Laboratory data

composition & method & unit cell volume [Å³] \\
\hline
Ce3Sn13Rh4 (Pm-3n, 40 atoms per cell, diffraction) & experiment & 915 \\